Simulation summary

formula & symmetry & system & theory & remark & result & experiment \\
\hline
NiAl (nickel monoaluminide) & No. 12 & (100) slab, 21.4-Å-thick slab & r²SCAN & - & surface energy 2.13 J/m² & - \\
Bi3SbSe4Te2 & - & sheet & PBE0@PBE & - & ionization potential 6.41 eV & - \\
O4 Re1 Ti1 & No. 12 & - & r²SCAN & - & energy of formation -2.44 eV per atom & - \\
F2 K1 N3 P2 & No. 150 & - & r²SCAN & - & volume 13.0 Å³ per atom & - \\
alpha-molybdic oxide & - & atomically thin sheet, 2-layer slab & vdW-DF-C09 & - & cleavage energy 0.47 J/m² & - \\
ThPt2Ge2 & P4/nmm & - & r²SCAN & - & energy of formation -0.99 eV per atom & - \\
Cu1 Li2 Rh1 & No. 187 & - & r²SCAN & the magnetic order is undecided & largest atomic moment 0.22 μB; magnetisation 0.04 T; size of the spin polarisation at Fermi level 12 %; lead of parallel spins over the best other order 0.0 meV per magnetic atom & - \\
Ba4SnW2O12 & R-3m & - & PBEsol & - & electronic permittivity 4.80; lowest optical vibration at Γ 82 cm⁻¹; highest vibration at Γ, with the longitudinal shift 857 cm⁻¹; mean frequency of the polar vibrations 124 cm⁻¹ & - \\
B2 O6 Pb1 Po1 & No. 148 & - & HSE06 & - & calculated least direct gap 4.55 eV & - \\
Cs1 Fe2 O8 Y1 & No. 164 & - & r2SCAN+U & - & density 3.29 g/cm³; energy above competing phases 297 meV/atom & - \\
Hf1 S8 Sn3 & No. 164 & atomically thin sheet, 3-layer slab & rVV10 & - & surface electron affinity 6.08 eV & - \\
Mo1 Ta1 & No. 221 & fixed WMo cell & PBE & - & bulk modulus 284 GPa & - \\
Bi2Te3 (dibismuth tritelluride) & No. 166 & atomically thin sheet, 3-layer slab & PBE+D3(BJ) & - & cleavage energy 0.46 J/m² & - \\
Na1 Sb1 Te2 & No. 156 & (11-20) slab, 10.4-Å-thick slab & HSE06@PBE & doubtful: the cells may differ in a second way, such as a distortion that only some of them made, so their differences needn't come from the stated change & calculated band gap 1.10 eV & bulk Na1 Sb1 Te2 (alloy, Fm-3m): band gap = 0.47 eV \\
B2 lithium iodide & - & - & PBEsol & - & energy of formation -1.12 eV per atom & LiI (cubic, Fm-3m): formation enthalpy = -271 kJ/mol \\
Hg1 Na2 S2 & No. 12 & - & r²SCAN & - & net moment 0.00 μB per atom & - \\
Fe(OH)3 (iron trihydroxide) & No. 161 & - & r2SCAN+U+rVV10 & - & density 3.28 g/cm³; energy above competing phases 28 meV/atom & Fe(OH)3 (monoclinic, P21/c): density = 3120 kg/m³, or 3.12 g/cm³ \\
N3 Na1 Si1 Zr1 & No. 63 & - & PBE & - & density 3.61 g/cm³; energy above competing phases 259 meV/atom; cohesive energy 5.49 eV/atom & - \\
ZrTaNb2N4 & P4mm & - & PBE & - & energy of formation -1.16 eV per atom & - \\
Ba2 Cr1 O6 Os1 & No. 225 & double counting: following, kelvin: 600 & PBEsol+DMFT at 600 K & - & magnetic ions' share of the states at the poorer edge of the gap by DMFT, taken as 0 if there is no gap or a wide band sets it 0.0 % & - \\
SiO2 (silicon(IV) oxide) & No. 46 & neutral Si monovacancy (V_{Si}), simulation box of 48 atoms & PBEsol & - & net spin moment of the cell 4 μB; largest spin moment on one atom 0.723 μB & - \\
CsGeBrCl2 & Cm & - & r2SCAN+rVV10 & - & change of the mean refractive index with pressure 198.35 10⁻³ per GPa; largest stress-optic coefficient 219.92 per TPa; largest acousto-optic figure of merit for longitudinal sound 3370.6 10⁻¹⁵ s³/kg; largest Brillouin figure n⁷p²/ρv 14926.9 10⁻⁹ m² s/kg & - \\
Mg2Hg & I41/amd & - & r²SCAN & - & energy of formation -0.16 eV per atom & Mg2Hg (phase not stated): formation enthalpy = -79.9 kJ/mol (298 K, Knudsen effusion mass spectrometry) \\
CdP4 & P21/c & - & r²SCAN & - & calculated band gap 0.62 eV & band gap = 0.91 eV \\
ZrTi6N7 & R-3m & - & PET-OMAD-S (machine-learned potential) & - & lowest optical phonon at the zone centre (negative if imaginary) 100.3 cm⁻¹ & - \\
Cu1 Ir1 Zr4 & No. 97 & - & PBEsol & - & logarithmic mean energy of the phonons that couple 12.3 meV; London penetration depth without defects 91 nm; coherence length without defects 28 nm; spread of the superconducting gap over the Fermi surface 28 %; product of λ and the phonons' mean square energy 174 meV² & - \\
SrSiAs2 & I-42d & - & r2SCAN+rVV10 & - & energy of formation -0.76 eV per atom & - \\
Li14Cd4O9 & C2/m & - & HSE06 & - & calculated least direct gap 0.61 eV; density 3.93 g/cm³; energy above competing phases 41 meV/atom & - \\
ZrMo3Tc4 & Im-3m & - & PBEsol & - & density 10.49 g/cm³; states at Fermi level 0.85 per eV per atom & - \\
DyCuS2 & R-3m & - & HSE06 & 4f levels left out & calculated least direct gap 3.58 eV & - \\
WSe2 grown in a hydrogen ambient (10^−3.5 bar, 1100 °C, anion share 0.3) with Nb at a doping level of 10^17.1 cm⁻³ and given a post-growth anneal at 425 °C & - & - & VASP (PBEsol) & - & log10 of the holes per cm³ 17.02; acceptor level 0.0789 eV; log10 of the solubility per cm³ 21.23; supersaturation -1.73 eV & - \\
Au1 Br4 Nb1 O2 & No. 87 & - & r2SCAN+rVV10 & - & density 5.49 g/cm³; energy above competing phases 406 meV/atom; cohesive energy 3.64 eV/atom; states at Fermi level 0.26 per eV per atom & - \\